First-principles data

Task: estimate the r2SCAN+rVV10 with HSE06 band edges result for a BiO2(100) (C2/c)/InGaN2(010) (Pmc2_1) [wurtzite (10-10)] junction.
Answer: valence band discontinuity ΔE_v (positive if higher in the film) -1.25 eV and conduction band discontinuity ΔE_c (positive if higher in the film) -0.536 eV

Q: What does r²SCAN give for Sr3N2 (space group R-3)?
A: The ε′(633 nm) is 6.4 and the imaginary relative permittivity (2nk) at 633 nm is 5.4.

Task: estimate the r²SCAN result for tetragonal InLa2Pt4Zn3 (space group P-4m2).
Answer: number of 5d electrons per lanthanum atom in filled states 2.1, occupied La 5d band center relative to the Fermi level -2.91 eV, number of 4f electrons per lanthanum atom in filled states 0.2, occupied La 4f band center relative to the Fermi level -2.19 eV, number of 5d electrons per platinum atom in filled states 9.2 and occupied Pt 5d band center relative to the Fermi level -3.36 eV

Q: What does r²SCAN give for amorphous germanium-arsenic-tellurium-selenium (24 at.% Ge, 7 at.% As, 29 at.% Te and 40 at.% Se) (remark: a learned potential made the glass)?
A: The static dielectric constant is 13.877.

Experiment gives AgNO3 (Pbca) a formation enthalpy of -123.1 kJ/mol (298 K).
Q: What does MS0 give for rhombohedral AgNO3 (space group R3c)?
A: The formation energy is -0.21 eV/atom.

Q: What does PET-OMAD-S (machine-learned potential) give for tetragonal AgIn5 (space group P4/mmm)?
A: The C44 is 5.30 GPa, the Poisson's ratio ν_H in the Hill approximation is 0.435, the longitudinal sound speed in the polycrystalline material is 2.604 km s⁻¹, the S-wave velocity of the polycrystalline material is 0.882 km s⁻¹ and the elastic Debye temperature θ_D is 104.1 K.

Task: estimate the r²SCAN result for the (110) surface of YGaF6 (space group Fm-3m) (ending in 2 F over YGaF2, from the bulk band edges).
Answer: E_vac − E_CBM 4.32 eV

Q: What does r2SCAN + SOC give for holes in Lu2Sn2O7 (space group Fd-3m)?
A: The Seebeck coefficient S at T = 600 K and doping concentration 1e+18 cm⁻³ is 816 uV/K, the Seebeck coefficient S at T = 600 K and doping concentration 1e+19 cm⁻³ is 617 uV/K, the Seebeck coefficient S at T = 600 K and doping concentration 1e+20 cm⁻³ is 420 uV/K and the Seebeck coefficient S at T = 600 K and doping concentration 1e+21 cm⁻³ is 227 uV/K.

Q: What does r2SCAN+rVV10 give for the AlAs(100) (F-43m)/ZnAl2Se4(100) (I-4) interface?
A: The work of interfacial separation is 2.31 J/m², the shortest film–substrate distance is 2.36 Å and the interface dipole Δ is 0.02 eV.

Task: estimate the r2SCAN + SOC result for tetragonal Fe2V (space group I4/mmm).
Answer: μ_orb of V (spins ∥ c) -0.023 Bohr magnetons and m_orb(V) for M ∥ a -0.026 Bohr magnetons

Q: What does HSE06 + SOC give for monoclinic As4Ba3Si2 (space group C2/c)?
A: The undoped thermopower at 900 K with ∇T along the direction of best electrical conduction is -678 uV/K, the intrinsic S at T = 900 K along the principal axis with the second-largest σ is -574 uV/K and the Seebeck coeff. (intrinsic, 3rd most conductive direction, 900 K) is -67 uV/K.

Task: estimate the r2SCAN with HSE06 band edges result for the F_{Se} defect in monoclinic S2SeZn3 (space group Cc) (under the most favorable growth conditions for the defect).
Answer: formation energy E_f of the defect with charge +1 for a Fermi level at the top of the valence band -0.37 eV and formation energy E_f of the defect with charge -1 for a Fermi level at the top of the valence band 4.12 eV

Q: What does r2SCAN with HSE06's shift give for amorphous Sn21.7Ge9.3Zn3.4O65.5 (remark: a learned potential made the glass)?
A: The calculated E_g (Tauc) is 2.35 eV and the RI at 633 nm is 2.019.

Experimentally, LiCuVO4 (Imma) has an optical gap of 2.15 eV (single crystal, along b, ellipsometry on cooling).
Task: estimate the B3LYP result for LiCuVO4 (space group Imma).
Answer: calculated bandgap energy 3.60 eV

Task: estimate the r²SCAN result for Y6Si2TeS3 (space group C2/m).
Answer: colour parameter L* 63, CIELAB a* 2, color parameter b* 1 and CIELAB chroma C* 2

Q: What does HSE06 give for Mn2ZnGa (space group I4/mmm)?
A: The calculated bandgap energy is 0.00 eV.